Simulation summary

Na4Bi3VSe8 (R-3m) was studied in r2SCAN+rVV10, where its nearest neighbours (V–Se) equals 2.67 Å, its nearest neighbours (Bi–Se) equals 2.92 Å and its nearest neighbours (Na–Se) equals 2.94 Å.
CsMnBr3 (cesium manganese bromide) (P6_3/mmc) (+2% equibiaxial strain in (0001)) was studied in PBEsol (remark: not the ground state), where its volume equals 33 Å³ per atom. Experimentally, unstrained CsMnBr3 (P63/mmc) has a volume of 32.76 Å³/atom (diffraction).
Within HSE06, cubic hafnium molybdate (P2_13) is found to have a theoretical band gap of 5.0 eV.
Within r2SCAN+rVV10, Pnma Ni2Si(100) on P2/c LuTaO4(010) is found to have a shortest distance across of 1.90 Å and an interface dipole of 0.54 eV.
Nb2CSe2 (R-3m) was studied in vdW-DF-cx (remark: doubtful: it includes the strain energy of another functional's geometry), where its formation energy equals -0.9 eV per atom.
SnSi3 (Cm) was studied in r2SCAN, where its magnetic moment equals 0.0 μB per atom.
Within r2SCAN+rVV10, Rb2Se (110) (Fm-3m) covered by ScSe (100) (Fm-3m) (remark: this method failed a lab check: work of separation) is found to have a work of separation of 0.472 J/m².
Within r2SCAN with HSE06 band edges, Mg vacancy in MgBeSi2P4 (I-4) (in the growth that favours it most) (remark: further charges may be stable) is found to have a formation energy with Fermi level in mid gap of 2.26 eV.
Within HSE06, Ge incorporated on the Si site (Ge_Si) in non-crystalline HfSiO (atomic ratio Hf:Si:O = 16.7:16.7:66.7) (average over sites) (remark: this method missed its lab check; a learned potential made the glass) is found to have a vertical level above valence band (charge -1 to 0) of 2.02 eV, a vertical level below conduction band (charge -1 to 0) of 3.92 eV, a vertical level above valence band (charge -2 to -1) of 1.51 eV and a vertical level below conduction band (charge -2 to -1) of 4.43 eV.
CaSnO3 (R-3) (-3% uniaxial strain along [11-20]) was studied in rigid-ion Morse (force field), where its lowest optical phonon at the zone centre (negative if imaginary) equals 176.2 cm⁻¹.
Rh2IrAl8 (Cm) was studied in r2SCAN, where its states at Fermi level with spin-orbit coupling equals 0.31 per eV per atom and its cohesive energy with spin-orbit coupling equals 4.80 eV/atom.
Within r2SCAN+rVV10, MnGa2TeSe3 (P1) is found to have a largest spin moment within a sphere of 4.27 μB.